Calculated properties

| compound | space group | case | theory | atomic volume [Å³ per atom] | measured |
|---|---|---|---|---|---|
| tetragonal TiCuSiP | P4/nmm | - | r²SCAN | 13.6 | - |
| monoclinic Na₂TiF₅ | P2₁/c | - | r2SCAN+U | 13.1 | - |
| cubic Ca₃BiBr₃ | Pm-3m | - | r2SCAN+rVV10 | 32.6 | - |
| trigonal ordered CdS₀.₂₅Se₀.₇₅ | P3m1 | - | r²SCAN | 28.0 | - |
| tetragonal GaAs | P4₂/mnm | - | CHGNet 0.3.0 (machine-learned potential) | 25.0 | GaAs (F-43m): volume = 22.59 Å³/atom (diffraction) |
| AgSbO2(OH)2 | P21/c | - | r2SCAN+rVV10 | 10.5 | - |
| rhombohedral PbBi₂HfO₆ | R3 | - | r²SCAN | 15.7 | - |
| Ag2ZnSiS2Se2 | Fmm2 | - | r2SCAN+SOC | 22.4 | - |
| monoclinic Nb₂Se₃ | P2₁/m | - | GGA-PBEsol | 19.5 | volume = 20.02 Å³/atom (diffraction) |
| monoclinic In₄N₃Sb | Pm | - | PET-OMat-S (machine-learned potential) | 20.0 | - |
| RhNiAs | F-43m | - | r²SCAN | 14.4 | RhNiAs (P4/nmm): volume = 13.05 Å³/atom (diffraction) |
| PtPdSe4 | C2/m | -0.75% biaxial strain in the (100) plane | r2SCAN+D3(BJ)-ATM | 20.4 | - |
| GaAl5As6 | Pmm2 | +2.4% biaxial strain in the (001) plane | GGA-PBEsol | 23.4 | - |
| Cu₂VAsO₇ | C2/c | random alloy | r²SCAN | 13.0 | - |
| rhombohedral PtGa₂SnO₆ | R3 | - | r²SCAN | 11.2 | - |
| hexagonal MgAgIn | P-6m2 | - | r²SCAN | 20.8 | - |
| hexagonal YZn₂Ga | P6₃/mmc | - | r²SCAN | 18.5 | - |
| C15 NbCr₂ | - | +0.8% uniaxial strain along [001] | AM05 | 13.5 | unstrained NbCr2 (Fd-3m): volume = 14.13 Å³/atom (diffraction) |
| ZnAu2Al | Cm | - | GGA-PBEsol | 15.8 | - |
| rhombohedral NaMg₄Bi₃ | R-3m | - | r2SCAN+rVV10 | 29.4 | - |
| K3TeF | Pm-3m | - | GGA-PBEsol | 28.4 | - |
| CaPdBi2 | P4/nmm | - | r2SCAN+rVV10 | 25.7 | - |
| cubic TaNbVRu | F-43m | - | r²SCAN | 15.6 | - |
| tetragonal Au₂Cu₂O₃ | I4₁/amd | - | MACE-MPA-0 (machine-learned potential) | 13.6 | - |